Computed values

crystal & symmetry & system & theory & remark & result & lab value \\
\hline
Magnéli phase Ti9O17 & - & - & r²SCAN+U shifted to the HSE06 gap & - & computed onset–gap separation (E_onset − E_gap) 0.03 eV; direct absorption edge (α = 10 μm⁻¹) 1.57 eV; α at 589 nm (direct transitions only) 8.8 per μm; η_max of an ideal 0.5 μm thick solar cell (direct transitions only) 31.0 % & - \\
AgCuIn2S2Te2 & C2 & - & optPBE-vdW & - & formation enthalpy -0.37 eV/atom & - \\
Mg4AgIn5 & P4/mmm & (110) facet, film 9.1 angstroms in thickness & HSE06 & - & computed band gap 0.00 eV & - \\
Y3Bi2Te & P-3m1 & - & r²SCAN+rVV10 & - & cell volume per atom 30.4 Å³/atom & - \\
LaBi3Mn4O12 & Pm & - & r²SCAN+SOC & - & spin-only magnetisation 0.76 T & - \\
a-Fe–Mo–B (73 at.% Fe, 5 at.% Mo and 22 at.% B) & - & - & r2SCAN & a learned potential made the glass & harmonic specific heat at 100 K 0.221 J/g·K; harmonic specific heat at 150 K 0.319 J/g·K; harmonic specific heat at 200 K 0.379 J/g·K; harmonic specific heat at 250 K 0.417 J/g·K; harmonic specific heat at 300 K 0.442 J/g·K; harmonic specific heat at 400 K 0.472 J/g·K & - \\
strontium yttrate & Fd-3m & native Y interstitial (Y_i) & r²SCAN with HSE06 band edges & further charges may be stable & (3+/2+) level's depth below the conduction band minimum 1.03 eV; (2+/+) level relative to the valence band maximum 4.98 eV; (2+/+) level's depth below the conduction band minimum 0.29 eV & - \\
(C12H14N2)Cl2 & P-1 & - & r²SCAN+rVV10 & - & cell volume per atom 9.7 Å³/atom & volume = 10.29 Å³/atom (173 K, diffraction) \\
Ag2Zn3F8 & C2/m & substitutional S impurity at the F site (SF), 4i site at (0.1, 0, 0.67), under the growth conditions most favorable for the defect & r²SCAN with HSE06 band edges & further charges may be stable & energy of formation for net charge 0 with the electron chemical potential at the VBM 1.63 eV; energy of formation for net charge -1 with the electron chemical potential at the VBM 3.68 eV & - \\
KTlAl2I8 & R-3 & - & r²SCAN+rVV10 & - & minimum Al–I interatomic distance 2.53 Å; minimum Tl–I interatomic distance 3.49 Å; minimum K–I interatomic distance 3.95 Å & - \\
Bi3Sb & R-3m & (10-14) facet & r²SCAN+rVV10 & perhaps lowered by a distortion & specific surface energy 0.35 J/m^2 & - \\
RbAgYCl6 & C2 & - & r²SCAN+rVV10 & - & me* 20.00 m0 & - \\